Simulation summary

Within HSE06+SOC, hole-type charge carriers in RuAsP (#31) is found to have a Seebeck coefficient at 300 K and a carrier concentration of 1e+18 cm⁻³ of 548 uV/K, a Seebeck coefficient at 300 K and a carrier concentration of 1e+19 cm⁻³ of 355 uV/K, a Seebeck coefficient at 300 K and a carrier concentration of 1e+20 cm⁻³ of 188 uV/K and a Seebeck coefficient at 300 K and a carrier concentration of 1e+21 cm⁻³ of 75 uV/K. Ni2Pd2Pt5 (C2/m) was studied in hybrid DFT (HSE06), where its computed bandgap equals 0.00 eV. AuY8Te4Se3 (#166) was studied in r²SCAN+rVV10, where its imaginary dielectric function ε2 (interband only) at 0.5 eV equals 32, its imaginary dielectric function ε2 (interband only) at 0.75 eV equals 36, its imaginary dielectric function ε2 (interband only) at 1 eV equals 22, its imaginary dielectric function ε2 (interband only) at 1.25 eV equals 13, its imaginary dielectric function ε2 (interband only) at 1.5 eV equals 9.0 and its imaginary dielectric function ε2 (interband only) at 2 eV equals 6.8. Zn2LaBaSi2 (#164) was studied in DFT (r2SCAN), where its formation energy per atom equals -0.60 eV/atom. Within hybrid DFT (HSE06), the (010) surface of In3PS3 (Pmn21) (ending in InS over S, InS and InP, from the bulk band edges) is found to have a CBM depth below vacuum of 5.22 eV. Mo3Ti (#166) was studied in rVV10, where its computed bandgap equals 0.00 eV. C12H9N3O2S (P-1) was studied in r²SCAN+rVV10, where its electron effective mass me* (3° off the b-axis) equals 1.5 m_0 and its me* at 14° from a equals 26 m_0. Ni2TlS3 (#164) was studied in DFT (r2SCAN), where its density-of-states mass of conduction electrons equals 1.8 m_0, its effective density of states at the conduction band edge at 300 K equals 6e+19 cm⁻³, its energy of the next conduction band above the lowest one equals 0.22 eV, its valence-band hole effective mass equals 0.49 m_0, its density of states effective mass of holes equals 1.7 m_0 and its Nv at 300 K equals 5.8e+19 cm⁻³. AlB3N3P (#44) was studied in r²SCAN+D3(BJ), where its cell volume per atom equals 14.8 Å³ per atom. V3CaO8 (#12) was studied in r²SCANh, where its computed bandgap equals 1.72 eV. Pd2Ni13Ta5 (#59) was studied in DFT (r2SCAN), where its elastic shear modulus equals 85 GPa and its elastic modulus equals 228 GPa. Within DFT (r2SCAN), V3Zr2Si4 (#14) (remark: metallic, and in good metals electrons carry most of the heat) is found to have a ratio of bulk to shear moduli (K/G) of 1.44, a speed of sound (longitudinal) of 7.82 km s⁻¹, a S-wave velocity VS of 4.70 km s⁻¹, an average sound velocity of 5.20 km s⁻¹, a Debye temperature of 629 K and a glass limit of κ_lat of 1.6 W m-1 K-1. Au2PtPd5 (#55) was studied in hybrid DFT (HSE06), where its computed bandgap equals 0.00 eV. 1T-TiS2 was studied in r²SCAN+rVV10, where its ratio of bulk to shear moduli (K/G) equals 1.38, its speed of sound (longitudinal) equals 5.09 km s⁻¹, its S-wave velocity VS equals 3.09 km s⁻¹, its average sound velocity equals 3.41 km s⁻¹, its Debye temperature equals 379 K and its glass limit of κ_lat equals 0.87 W m-1 K-1. Experiment gives TiS2 (P-3m1) a Debye temperature of 234 K (powder, calorimetric, from T^3 term, counting one atom per formula unit, low-temperature heat capacity). Within DFT (r2SCAN), CuPt5Si (#123) (remark: metallic, and in good metals electrons carry most of the heat) is found to have a ratio of bulk to shear moduli (K/G) of 3.07, a speed of sound (longitudinal) of 4.43 km s⁻¹, a S-wave velocity VS of 2.11 km s⁻¹, an average sound velocity of 2.37 km s⁻¹, a Debye temperature of 287 K and a glass limit of κ_lat of 0.79 W m-1 K-1. Within DFT (r2SCAN), Co3Mn (#225) is found to have a Mn local moment of 3.36 μB. Experiment gives Co0.75Mn0.25 (alloy, Fm-3m) an ordered moment of 0.21 μB (for Mn, average moment). Within r²SCAN+rVV10, cubic GaSb(110) on top of post-perovskite CaPtO3(110) is found to have a work of separation (WoS) of 1.97 J m-2, a minimum distance across the interface d_min of 1.85 Å and an interfacial dipole energy of -0.79 eV. Within DFT (r2SCAN), rhombohedral CuLaO3 is found to have a lowest zone-center optical phonon frequency (negative if imaginary) of 55.22 cm^-1. Within r²SCAN+rVV10, TaCs3Se4 (#62) is found to have a mean Cs on-site force constant of 28 N/m, a mean Ta on-site force constant of 389 N/m and a mean Se on-site force constant of 109 N/m. Mg substituting for Ca (next to 8 Au, 4 Bi and 2 Ca) in Ca2Au3Bi (P6/mmm) (25% Mg) was studied in r²SCAN+rVV10 (remark: doubtful), where its N(E) within ~0.4 eV of EF equals 0.300 states/eV per atom. Within DFT (r2SCAN), CaPdSn (P-62m) is found to have a Drude plasma energy ħΩ_p of 4.01 eV, a r.m.s. Fermi speed of 5.83 ×10⁵ m/s, a product of electrical resistivity ρ and carrier mean free path λ of 19.8 ×10⁻¹⁶ Ω m², a minimum plasma energy ħω_p of 3.66 eV, a maximum plasma energy ħω_p of 4.17 eV and a best-axis ρλ of 18.9 ×10⁻¹⁶ Ω m². Within vdW-DF-cx, InAg3Mg2(10-10) (#164) (8.1 Å film) (remark: doubtful) is found to have a N(E) within ~0.2 eV of EF of 0.297 states/eV per atom. C2H8N4O4S2 (#2) was studied in r²SCAN+rVV10, where its ΔE_hull equals 68 meV per atom, its E_coh equals 4.17 eV/atom and its mass density equals 1.90 g cm⁻³. Within DFT-PBEsol, CuFe2Zr3 (#123) is found to have a cell volume per atom of 15.8 Å³ per atom.